Simulation summary

With r²SCAN, we obtain for wolframite-type MgWO4 (P2/c) a formation energy from the elements of -2.65 eV per atom. Measurements on it find a formation enthalpy of -2.621 eV/atom (298 K, Kubaschewski's thermochemical tables).
Calculations on Ba₂O₆Os (P3̄m1, no. 164) with RPA@r2SCAN yield a formation energy from the elements of -2.08 eV per atom.
With HSE06, we obtain for L12 Al₃Ta (remark: doubtful: it includes the strain energy of another functional's geometry) a formation energy from the elements of -0.19 eV per atom. In experiments on Al3Ta (I4/mmm), the formation enthalpy is -95.3 kJ/mol, or -0.247 eV/atom (298 K, Knudsen effusion mass spectrometry).
Calculations on Y6BiTe5 (C2/m) with r2SCAN+rVV10 yield a formation energy from the elements of -1.49 eV per atom.
Calculations on Ti11Co4Pt9 (P2/m) with r²SCAN yield a formation energy from the elements of -0.80 eV per atom.
Calculations on Ca₃GaN₃ (P4/mmm, no. 123) with rev-vdW-DF2 yield a formation energy from the elements of -0.89 eV per atom.
Calculations on S₄SnZn₂ (P4̄2m, no. 111) with r²SCAN yield a formation energy from the elements of -0.72 eV per atom.
With r²SCAN, we obtain for AlRu₄Zr₃ (Pmmm, no. 47) a formation energy from the elements of -0.73 eV per atom.
With r2SCAN+rVV10, we obtain for Ba₃In₂Te₆ (C2/c, no. 15) a formation energy from the elements of -1.33 eV per atom.
Calculations on AsCaMgN₃ (Cc, no. 9) with HSE06 yield a formation energy from the elements of -0.59 eV per atom.
Calculations on ZnHf4In5 (P4/mmm) with r²SCAN yield a formation energy from the elements of -0.15 eV per atom.
Calculations on AuGeP (P3m1, no. 156) with HSE06 yield a formation energy from the elements of 0.18 eV per atom.
Calculations on BaPdCuGa (R3m) with GGA-PBEsol yield a formation energy from the elements of -0.44 eV per atom.
With r2SCAN+rVV10, we obtain for InSe (I4/mcm, no. 140) a formation energy from the elements of -0.56 eV per atom. In experiments on InSe (rhombohedral, R3m), the formation enthalpy is -118 kJ/mol (298 K).
Calculations on B₂FeNb₂ (P4/mbm, no. 127) with r²SCAN yield a formation energy from the elements of -0.66 eV per atom.
With r²SCAN, we obtain for CO₅Y₂ (Cmcm, no. 63) a formation energy from the elements of -3.06 eV per atom.
Calculations on HfMnO₆Y₂ (P2₁/c, no. 14) with r2SCAN+U yield a formation energy from the elements of -3.52 eV per atom.
Calculations on Ni₃Zr (Pmmn, no. 59) with r²SCAN yield a formation energy from the elements of -0.39 eV per atom.
Calculations on K₄O₁₂PbPu₃ (Im3̄m, no. 229) with r²SCAN yield a formation energy from the elements of -2.42 eV per atom.
Calculations on At₂Na₄O (I4/mmm, no. 139) with r2SCAN+rVV10 yield a formation energy from the elements of -1.34 eV per atom.
With r²SCAN, we obtain for GeV (Pnma, no. 62) a formation energy from the elements of -0.13 eV per atom.
Calculations on Sn3(PO4)2 (P21/c) with r²SCAN yield a formation energy from the elements of -1.99 eV per atom.
Calculations on AgCu₂SeTe (P2₁/m, no. 11) with r²SCAN yield a formation energy from the elements of -0.10 eV per atom.
Calculations on ordered Hf₀.₅Ti₀.₅S₂ (P2/m, no. 10) with vdW-DF3-opt2 (remark: doubtful: it includes the strain energy of another functional's geometry) yield a formation energy from the elements of -1.60 eV per atom.